In experiments on Ba1 Cu1 O10 Si4 (P4/ncc), the volume is 13.96 Å³/atom (diffraction). According to r2SCAN, tetragonal Ba1 Cu1 O10 Si4 (space group P4/ncc, No. 130) has a volume of 14.1 Å³/atom. At the r²SCAN+U+rVV10 level, triclinic Br8 Mg7 O18 Sb10 (space group P-1, No. 2) shows an exfoliation energy of 17.8 meV/Å². At the HSE06 level, Ca5Cd4Sn (space group P4/mmm) shows a formation energy of -0.39 eV/atom. At the r²SCAN+SOC level, p-type carriers in monoclinic La1 S6 Y3 (space group P21/m, No. 11) shows a Seebeck coefficient at 600 K (doping 1e+18 per cm³) of 554 μV/K, a Seebeck coefficient at 600 K (doping 1e+19 per cm³) of 357 μV/K, a Seebeck coefficient at 600 K (doping 1e+20 per cm³) of 168 μV/K and a Seebeck coefficient at 600 K (doping 1e+21 per cm³) of 23 μV/K. At the r2SCAN level, WNi2Si3 (space group Pmc21) shows a resistivity times mean free path along worst axis of 99.7 ×10⁻¹⁶ Ω m². According to r2SCAN, cubic Fe5 Sc1 (space group F-43m, No. 216) has a shear modulus of 68.6 GPa, a Young's modulus of 176 GPa, a Poisson ratio of 0.28, a density of 6.75 g/cm³, a hydrostatic bulk modulus of 133 GPa and a universal anisotropy index of 0.05. According to r²SCAN+rVV10, orthorhombic ordered TlI0.25Cl0.75 (space group Cmmm, No. 65) has a mean Bader charge (Tl) of 0.69 e, a mean Bader charge (I) of -0.56 e and a mean Bader charge (Cl) of -0.73 e. According to r²SCAN+U+rVV10, orthorhombic C5 I1 Mn1 O5 (space group Cmcm, No. 63) has an energy above hull of 478 meV/atom, a density of 2.61 g/cm³ and a formation energy with spin-orbit coupling of -0.644 eV/atom. At the r2SCAN level, Ti4InGaC2 (space group P-6m2) shows a reflectance (450 nm) of 45 %, a reflectance (550 nm) of 52 %, a reflectance (633 nm) of 51 % and a reflectance (650 nm) of 50 %. At the r2SCAN level, monoclinic Cs1 Nb1 O3 (space group P21/c, No. 14) shows an electron effective mass of 9.50 m_e. At the MGGAC level, orthorhombic O2 Se1 (space group Aea2, No. 41) (remark: doubtful) shows a hole mass (harmonic mean over directions) of 1.777 m_e. At the DD-r²SCANH+SOC level, Sc2PbHfO6 (space group R3) shows a calculated band gap of 4.66 eV. According to r²SCAN+SOC, tetragonal Br6 Sb1 Tl3 (space group P42/m, No. 84) has a valence spin splitting of 0.00 meV, a valence spin splitting coefficient α of 0.00 eV Å, a conduction spin splitting of 0.00 meV and a conduction spin splitting coefficient α of 0.00 eV Å. According to r2SCAN, orthorhombic Au2 Cu3 Zn3 (space group Pmmm, No. 47) has an elastic constant (C11) of 168 GPa, an elastic constant (C12) of 124 GPa, an elastic constant (C13) of 130 GPa, an elastic constant (C22) of 167 GPa, an elastic constant (C23) of 131 GPa and an elastic constant (C33) of 165 GPa. According to LAK, a tungsten-on-germanium substitution (site 1 of 2) in orthorhombic Ge1 Se2 (space group Fdd2, No. 43) (1 in 12) (remark: doubtful: it includes the strain energy of another functional's geometry) has a substitution energy of 1.19 eV. According to r2SCAN, orthorhombic ordered Sr0.5Ca0.5Zn (space group Amm2, No. 38) has a width of hyperbolic range of 0.00 eV and a mean interband ε2 from 800 to 2500 nm of 29. According to r2SCAN, hexagonal Au2 In1 Sb2 (space group P63/mmc, No. 194) (on the lattice of Au2InBi2) (remark: doubtful) has a density of states within about 0.2 eV of the Fermi level of 0.389 states/eV per atom. According to r2SCAN, hexagonal Al1 Gd3 Mn1 S7 (space group P63, No. 173) has a mean phonon frequency (Gd) of 98 cm-1, a mean phonon frequency (Mn) of 150 cm-1, a mean phonon frequency (Al) of 339 cm-1 and a mean phonon frequency (S) of 238 cm-1. According to r2SCAN, monoclinic Ag2 Au4 Ca3 (space group C2/m, No. 12) has a resistivity times mean free path along worst axis of 24.6 ×10⁻¹⁶ Ω m². At the GFN1-xTB (tight binding) level, anatase (TiO2) (-1% uniaxial strain along [100]) shows an energy relative to the unstrained cell of 0.311 meV/atom and a uniaxial stress, positive in tension of -0.901 GPa. At the r²SCAN+rVV10 level, Hf0.5Si0.4Nb0.1O2.05 glass (remark: a learned potential made the glass) shows an electronic dielectric constant of 3.43 and a static dielectric constant of 12.4. At the PBEsol+DMFT at 600 K with a fixed double counting level, rhombohedral Co15 Cr1 Y8 (space group R-3m, No. 166) (double counting: fixed, bands: pbesol, kelvin: 600) shows a magnetic ions' share of the states at the poorer edge of the gap by DMFT, taken as 0 if there is no gap or a wide band sets it of 0.00 %. According to r2SCAN, hexagonal Al3 Mg2 Ru1 (space group P63/mmc, No. 194) has a colour CIELAB (L*) of 80, a colour CIELAB (a*) of -3, a colour CIELAB (b*) of 1 and a colour CIELAB (C*) of 3. At the r²SCAN+U level, BaCaCo2Fe2O7 (space group P1) shows an electrons per atom (filled shells, O 2p) of 5.2 and a band centre from the valence band top (filled shells, O 2p) of -3.45 eV. According to r2SCAN, Ba3WO6 (space group P1) has a nearest neighbours (W–O) of 1.85 Å and a nearest neighbours (Ba–O) of 2.50 Å. According to r2SCAN, SiNCl (space group Pca21) has a density of 2.37 g/cm³, an energy above competing phases of -19 meV/atom and a cohesive energy of 4.95 eV/atom. According to r²SCAN+rVV10, Sn4Se3S (space group Pmn21) has a formation energy of -0.43 eV/atom. According to r2SCAN, the (010) face of orthorhombic Al4 La2 O9 (space group Pbam, No. 55) (La-terminated, with 2 O and Al beneath, from the bulk band edges) has a surface ionization energy of 4.14 eV. At the r2SCAN level, tetragonal Ba2 O1 Po1 (space group P4/nmm, No. 129) shows a formation energy of -2.38 eV/atom. According to PET-OMat-S (machine-learned potential), tetragonal Cr1 Hf2 In1 (space group P4/mmm, No. 123) (+2.4% uniaxial strain along [100]) (remark: without LO-TO splitting) has a highest zone-center phonon of 194 cm-1. At the r²SCAN+rVV10 level, PaS2Br2 (space group C2/m) shows an energy above hull of 61 meV/atom, a cohesive energy of 4.63 eV/atom, a density of 5.10 g/cm³ and a formation energy with spin-orbit coupling of -1.432 eV/atom. According to Boltzmann equation in r²SCAN+U, CuBe2CoO4 (space group P-3m1) (temperature: 300) has a mean lattice thermal conductivity in r2SCAN+U at 300 K of 123.8 W/(m K), a lattice thermal conductivity in its worst direction at 300 K by the Boltzmann equation in r2SCAN+U of 60.48 W/(m K), a ratio of the best direction's lattice thermal conductivity to the worst's at 300 K by the Boltzmann equation in r2SCAN+U of 2.57, a mean width of the phonons, as a share of their frequency, at 300 K by the Boltzmann equation in r2SCAN+U of 0.36 % and a share of the lattice thermal conductivity that is tunnelling between modes at 300 K by the Boltzmann equation in r2SCAN+U of 0.17 %.